Computed values

compound	symmetry	system	functional	remark	result	lab value
ScCaAs	P4/nmm	-	r2SCAN meta-GGA	-	dNN(Sc–As) 2.90 angstrom; dNN(Ca–As) 3.09 angstrom	-
CuSr2SbS5	Cmc21	-	r2SCAN meta-GGA	-	mean atomic volume 23.1 Å3/atom	-
ScAg2F6	Pnnm	-	r2SCAN meta-GGA	-	dNN(Sc–F) 2.01 angstrom; dNN(Ag–F) 2.20 angstrom	-
CuCaAs2O7	P21/c	-	r2SCAN meta-GGA	-	single-crystal elastic constant C46 -14.7 GPa	-
Hg2Ca	P6/mmm	-	r2SCAN meta-GGA	-	mean atomic volume 25.2 Å3/atom	-
amorphous B54Mg34Si12 oxide	-	-	r²SCAN+rVV10	a learned potential made the glass	gravimetric density 2.400 g cm⁻³; tensile modulus 69.815 GPa; average cation coordination number 3.839; mean bond length 1.693 angstrom; per-atom formation energy -2.733 eV atom⁻¹	-
orthorhombic NGO	-	-	HSE06+D3	4f levels left out	computed bandgap energy 5.92 eV	band gap = 3.8 eV (single crystal)
disilicon dinitride oxide (110) (Cmc21) deposited on tantalum carbide (100) (Fm-3m)	-	-	r²SCAN+rVV10	this method missed its lab check	film's static dielectric constant along the surface normal 5.94	-
ZrHfGeC	P-6m2	-	r2SCAN meta-GGA	-	formation energy per atom -0.90 eV atom⁻¹	-
AlGa3P2Bi2	C2	-	HSE06 hybrid DFT	-	computed bandgap energy 0.77 eV	-
VP2O7	P21	-	r²SCAN+U and HSE06	-	high-frequency dielectric constant 3.34; ε0 − ε∞ 7.61; index of refraction 1.83; double refraction 0.156; sub-gap reflectivity R 0.086; αe 13.2 Å³ per formula unit	-
HfThN2Te	P21/m	-	HSE06 hybrid DFT	-	computed bandgap energy 2.04 eV	-
La3CuAl3Si2	P31m	Sb substituting for Si, 1 in 6	r2SCAN meta-GGA	-	near-Fermi-level density of states (DOS, window half-width ≈ 0.4 eV) 0.412 states/eV per atom	-
divanadium carbide (010) (Pbcn) deposited on V2GaC(0001) (P63/mmc)	-	-	r²SCAN+rVV10	-	work of separation 5.12 J/m^2; shortest interfacial contact distance 2.12 angstrom; Φ(V2C) − Φ(V2GaC) -1.22 eV	-
NaMnC3N3	R-3	(01-12) surface, Na (out of NaC) termination above N, C (out of NaC) and N	r2SCAN meta-GGA	-	outward shift δz of outer Na atoms with respect to mid-slab -0.86 angstrom	-
C15H10O2	P-1	-	r²SCAN+rVV10	-	electron effective mass 7.50 m_0	-
Ir7Rh2La3	R-3m	-	r2SCAN meta-GGA	-	interband ε2 averaged over 800–2500 nm 54	-
SnRb4O4	P-1	-	r2SCAN meta-GGA	-	electron effective mass 0.43 m_0	-
YPt3Al9	R32	-	r2SCAN meta-GGA	-	interband ε2 averaged over 800–2500 nm 13	-
ZrZn11Al	C2/m	-	r2SCAN meta-GGA	-	bare conduction-electron plasma energy Ep 4.90 eV; minimum unscreened plasma energy over polarizations 4.64 eV; energy of the lowest-lying plasmon 13.44 eV; absorptance averaged over the solar spectrum in the opaque limit 37 %; luminous transmittance of a 10 nm thick film 10 %; hyperbolic bandwidth 0.00 eV	-
TaLaN3	P21/c	-	r2SCAN meta-GGA	-	formation energy per atom -1.37 eV atom⁻¹	-
crystalline HfN on amorphous HfSiO4 with 2 O/nm² between them	-	-	r2SCAN meta-GGA	a learned potential made the glass	Φm,vac (separated metal slab) 4.663 eV; work per unit area to separate the interface without relaxation 3.539 J/m^2	-
Rh2MgP2	I4/mmm	-	r2SCAN meta-GGA	-	K0 168 GPa	-
Tl2Zr	I41/amd	-	PET-OMat-S (machine-learned potential)	-	formation energy per atom 0.00 eV atom⁻¹	-
Li2V3O6	P1	-	r²SCAN+U	-	energy offset ΔE to the next same-spin valence band 0.05 eV	-
HfBa2S4	I4/mmm	-	r²SCAN+rVV10	-	phonon free energy at 50 K 28 meV per atom; phonon free energy at 100 K 23 meV per atom; phonon free energy at 200 K -1 meV per atom; phonon free energy at 298 K -35 meV per atom; phonon free energy at 600 K -183 meV per atom; phonon free energy at 1000 K -439 meV per atom	-
BaB2Se6	Cmce	bromine dopant on a selenium site, 8f site at (0, 0.1, 0.36), most favorable growth conditions for the defect	r²SCAN with HSE06 band edges	further charges may be stable	ΔEf(q = +1) with the Fermi energy at the VBM 0.66 eV; ΔEf(q = -1) with the Fermi energy at the VBM 2.83 eV	-
Ni4LaSrSi2	P-6m2	-	r2SCAN meta-GGA	-	maximum ρλ over the transport axes 55.1 ×10⁻¹⁶ Ω m²	-
ZnNi3Hf2	P4mm	-	r2SCAN meta-GGA	-	bare conduction-electron plasma energy Ep 3.52 eV; minimum unscreened plasma energy over polarizations 2.54 eV; energy of the lowest-lying plasmon 14.86 eV; absorptance averaged over the solar spectrum in the opaque limit 51 %; luminous transmittance of a 10 nm thick film 23 %; hyperbolic bandwidth 0.00 eV	-
fluorite-type lutetium dihydride	-	-	optB88-vdW	-	a-axis lattice constant 5.007 angstrom	a = 5.033 Å (fluorite type)
RuMoCaP2	I-4m2	-	r2SCAN meta-GGA	-	computed bandgap energy 0.00 eV	-
α-manganese(II) sulfide	-	-	r²SCAN+D4	-	mean atomic volume 17.0 Å3/atom	volume = 17.82 Å³/atom (diffraction)